DFT results

| Compound | Space group | Case | observed | Theory | Remark | Result |
|---|---|---|---|---|---|---|
| ordered ZnIn$_{1.5}$Al$_{0.5}$O$_4$ | R$\bar{3}$m | - | - | PBEsol | doubtful | directionally averaged hole effective mass (harmonic mean) 1.322 m_e |
| sodium cadmium phosphide (NaCd$_4$P$_3$) | R$\bar{3}$m | - | - | r²SCAN+rVV10 | - | V/N 22.4 Å^3/atom |
| intermetallic Mg$_3$HfZr | P6$_3$mc | - | - | r2SCAN | - | real part of the relative permittivity at 633 nm -11; imaginary part of the dielectric constant at a wavelength of 633 nm 20 |
| NbW$_3$Se$_4$Te$_4$ | P3m1 | - | - | r2SCAN | doubtful | electronic DOS in a window of about ±0.4 eV centered on the Fermi energy 0.244 states/eV per atom |
| YTa3O9 | P1 | - | - | r2SCAN | - | bulk modulus 163 GPa |
| Sr2GaSbSe5 | Cmc21 | - | - | HSE06 | - | computed electronic band gap 1.34 eV |
| calcium titanium oxide (CaTi$_2$O$_4$) | Cmcm | at 300 K | - | r²SCAN+U | - | phonon thermal conductivity along the a axis 14 W/m·K; κ$_L$,b 11 W/m·K; c-axis lattice thermal conductivity 11 W/m·K |
| alpha-Al2O3 | R-3c | Ca on Al's site next to N on O's site | - | HSE06 | - | net spin moment at charge 0 0 Bohr magnetons; net spin moment at charge -1 1 Bohr magnetons; net spin moment at charge -2 0 Bohr magnetons |
| intermetallic RuMo$_5$Cu$_2$ | P$\bar{6}$m2 | - | - | PET-OMat-S (machine-learned potential) | without LO-TO splitting | highest phonon wavenumber at q = 0 (without LO–TO splitting) 246 cm-1 |
| Ni$_2$P$_2$O$_7$ | C2/m | - | - | r²SCAN+U shifted to the HSE06 gap | - | direct absorption edge (α = 1 μm⁻¹) 5.47 eV; computed offset of the absorption onset above the band gap 0.19 eV; direct absorption edge (α = 10 μm⁻¹) 5.80 eV; absorption coefficient at 589 nm from direct transitions 0.00 per μm; ideal solar conversion efficiency of a 0.5 micron thick PV cell without phonon-assisted absorption 0.0 % |
| BaYAgSe3 | Cmcm | - | volume = 26.36 Å³/atom (diffraction) | r2SCAN | - | V/N 27.2 Å^3/atom |
| Rh2PtTi2Al2 | P21/m | 2 + 2 superlattice | - | r2SCAN | - | mean separation ⟨d⟩ between aluminum and its 11 closest neighbors 2.765 Å; mean separation ⟨d⟩ between titanium and its 11 closest neighbors 2.816 Å |
| sodium thulium bismuth sulfide (Na$_3$TmBi$_2$S$_6$) | C2/m | - | - | r²SCAN shifted to the HSE06 gap | 4f levels left out | direct absorption edge (α = 1 μm⁻¹) 3.29 eV; computed offset of the absorption onset above the band gap 0.57 eV; direct absorption edge (α = 10 μm⁻¹) 3.38 eV; absorption coefficient at 589 nm from direct transitions 0.00 per μm; ideal solar conversion efficiency of a 0.5 micron thick PV cell without phonon-assisted absorption 2.3 % |
| intermetallic Mg$_4$AgAl | I422 | - | - | r2SCAN | - | partial DOS of Ag 4d states at E$_F$ per eV and Ag atom 0.040; partial DOS of Al 3p states at E$_F$ per eV and Al atom 0.53 |
| Sc3GaO6 | Cmc21 | holes | - | r²SCAN+SOC | - | Seebeck coefficient at 300 K and a carrier concentration of 1e+18 cm⁻³ 585 uV/K; Seebeck coefficient at 300 K and a carrier concentration of 1e+19 cm⁻³ 388 uV/K; Seebeck coefficient at 300 K and a carrier concentration of 1e+20 cm⁻³ 201 uV/K; Seebeck coefficient at 300 K and a carrier concentration of 1e+21 cm⁻³ 78 uV/K |
| Fm-3m Pt(110) on I-42d AgGaSe2(101), fit 3 | - | - | - | r²SCAN+rVV10 | this method failed a lab check: work of separation | work of separation 2.01 J m-2 |